- AlCoGa (space group F4̄3m, no. 216): r²SCAN volumetric mass density 5.88 g/cc, formation energy with respect to competing phases 222 meV atom⁻¹, cohesive energy per atom 3.86 eV atom⁻¹, density of states at the Fermi level 0.66 per eV per atom
- Ca5Ga6O14 (space group Cmc21), electrons: r2SCAN with spin–orbit coupling 600 K Seebeck coefficient when doped to 1e+18 carriers per cubic centimeter -464 uV/K, 600 K Seebeck coefficient when doped to 1e+19 carriers per cubic centimeter -270 uV/K, 600 K Seebeck coefficient when doped to 1e+20 carriers per cubic centimeter -105 uV/K
- O₁₂P₃V₂ (space group P1̄, no. 2): r2SCAN+U ω_max 1219 cm-1, maximum longitudinal phonon frequency at the Gamma point 1217 cm-1, phonon band centre 508 cm-1, Debye temperature ΘD based on the mean phonon frequency ⟨ω⟩ 974 K, largest frequency gap in the phonon band structure 211 cm-1, zero-point vibrational energy 94.5 meV atom⁻¹
- KO₂Pr (space group R3̄m, no. 166): r²SCAN (remark: without LO-TO splitting) maximum zone-center phonon frequency (no LO-TO splitting) 441 cm-1
- Cs3OsO5 (space group Cmcm): r2SCAN shifted to the HSE06 gap calculated absorption onset relative to the band gap 0.16 eV, direct absorption onset at α = 10 μm⁻¹ 2.35 eV, optical absorption coefficient for vertical transitions at a wavelength of 589 nm 0.00 per μm, η_max of an ideal 0.5 μm thick solar cell (direct transitions only) 12.7 %
- AsHf₂Ni (space group P2₁/m, no. 11): r²SCAN Vzz at the Ni nucleus -4.78 ×10²¹ V/m², nickel electric field gradient (EFG) asymmetry parameter 0.20, magnitude of CQ(Ni) 18.7 MHz, Ni NQR frequency ν_NQR (highest line) 9.43 MHz, Vzz at the As nucleus 2.06 ×10²¹ V/m², arsenic electric field gradient (EFG) asymmetry parameter 0.08
- CrO₂₄P₆W₃ (space group P1, no. 1): r2SCAN+U elastic modulus c45 2.6 GPa, elastic modulus c46 -3.2 GPa, elastic modulus c56 -5.7 GPa
- YGe₃(010)/LaAsTe(001): r2SCAN+rVV10 with HSE06 band edges (remark: this method failed a lab check: a barrier's change between two metals on one substrate) Schottky barrier height for electrons -0.17 eV, Schottky barrier height for holes 0.62 eV
- N₂SU₂ (space group P3̄m1, no. 164): r²SCAN volume 17.0 Å^3/atom
- Cl₆CrRbSr (space group P3̄1c, no. 163): r2SCAN+U+rVV10 magnetic moment per atom 0.33 μ_B/atom
- Mg2Ga2SeS4 (space group P-3m1), Mg on Ga's site: r2SCAN+rVV10 with HSE06 band edges (−/0) charge transition level above the VBM 0.16 eV, (−/0) charge transition level below the CBM 1.18 eV
- I₆PdTc (space group C2/m, no. 12): r2SCAN+rVV10 VB1–VB2 splitting in the spin channel of the VBM 0.14 eV
- Tb3Mn3Ga2Si (space group P-62m): r²SCAN volume 20.2 Å^3/atom [measured: volume = 20.09 Å³/atom (diffraction)]
- CuO₃Y (space group Pbcm, no. 57), XPS O 1s signal, reference: IrO2, in space group 136: r²SCAN BE relative to the VBM 527.81 eV, ΔBE -2.19 eV, core-level shift in the initial-state approximation -3.01 eV, screening correction to the initial-state core-level shift 0.82 eV
- Ca₂YZn₉ (space group R3̄m, no. 166): r²SCAN unscreened Drude plasma frequency ħω_p 4.84 eV, smallest principal Drude plasma energy ħω_p 4.59 eV, lowest plasmon excitation energy 12.30 eV, plasmonic quality factor −ε1/ε2 at 633 nm 1.0, solar absorptance at zero transmittance 31 %, VLT (10 nm film) 32 %
- SrCaBiCmO₆ (space group P1̄, no. 2): r²SCAN Vzz at the Sr nucleus -4.56 ×10²¹ V/m², strontium electric field gradient (EFG) asymmetry parameter 0.29, magnitude of CQ(Sr) 33.6 MHz, Sr NQR frequency ν_NQR (highest line) 5.56 MHz, Vzz at the Ca nucleus -3.63 ×10²¹ V/m², calcium electric field gradient (EFG) asymmetry parameter 0.34
- Fe₃RhZr₂ (space group P6₃/mmc, no. 194): r²SCAN average Bader volume of Zr 14.3 Å³, average Bader volume of Fe 14.3 Å³, average Bader volume of Rh 19.8 Å³
- C₁₂H₁₄AgF₆N₆P (space group C2/c, no. 15): r2SCAN+rVV10 heat of formation -0.53 eV atom⁻¹
- Ag₃Au₄Ba₂In (space group P4̄m2, no. 115): r²SCAN heat of formation -0.45 eV atom⁻¹
- AlIr₂Zn₂ (space group I4/mmm, no. 139): r²SCAN bulk elastic modulus 202 GPa
- Ag₂Ca₆Rh (space group P6̄2m, no. 189): r²SCAN plasma frequency 2.65 eV, Fermi-surface rms average of vF 4.22 ×10⁵ m/s, product of resistivity and mean free path 32.4 ×10⁻¹⁶ Ω m², minimum unscreened plasma frequency 2.60 eV, highest plasma frequency ωp in any direction 2.77 eV, best-axis ρλ 27.5 ×10⁻¹⁶ Ω m²
- ordered Sr₀.₂Ca₀.₈O (space group C2/m, no. 12), O self-interstitial (Oᵢ), in the growth that favours it most: r2SCAN with HSE06 band edges formation energy (EF = Eg/2) 1.99 eV
- Ag₂Al₆Ga (space group C2/m, no. 12), neutral Ga on the Al site (Ga_Al) (next to 4 Ag, 7 Al and 1 Ga), 27-atom cell: PBEsol DOS near EF (about ±0.4 eV) 0.409 states/eV per atom
- ErCo2Ge2 (space group I4/mmm): r²SCAN reflectivity at 450 nm 44 %, reflectivity at 550 nm 41 %, reflectivity at 633 nm 45 %, reflectivity at 650 nm 45 %
- Pm-3m TiRu(100) on P63mc AlN(10-10), fit 2: r2SCAN+rVV10 (remark: this method failed a lab check: work of separation) ideal work of separation (W_sep) 2.73 J/m2
- CsNaO₃Ti (space group Cmcm, no. 63): r2SCAN shifted to the HSE06 gap a-axis refractive index at 589 nm 1.83, RI at 589 nm (along b) 1.93, RI at 589 nm (along c) 1.92
- O₄TiV₂ (space group Fd3̄m, no. 227): r2SCAN+U with independent particles and r2SCAN+U's gap, at long wavelengths Δn(ω→0) in the IPA 0.020, long-wavelength refractive index (IPA) 2.67
- Ag₂CdGa₂S₈Zn₃ (space group P1, no. 1), (001) surface, AgGaS₂-terminated, with S beneath, from the bulk band edges: HSE06 surface EA 3.90 eV
- PbSe(100)/DyNiSb(110) junction, coincidence cell 3: r2SCAN+rVV10 with HSE06 band edges (remark: 4f levels left out) ΔEv (film relative to the substrate) -0.472 eV, ΔEc (film relative to the substrate) -0.593 eV
- Co₂Mg₃Sm₄ (space group P2/m, no. 10), neutral Sm-site vacancy (V_Sm), site 2m at 0.09 0 0.72, Sm-rich: r²SCAN formation energy before relaxation 2.40 eV
- GeMgO₆Te (space group P3̄1c, no. 163), Mg on the Ge site (Mg_Ge): HSE06 (2−/−) charge transition level above the VBM 1.84 eV, (2−/−) charge transition level below the CBM 2.88 eV
- CdSe₃Zn₂ (space group P3m1, no. 156): B1WC volume 24.1 Å^3/atom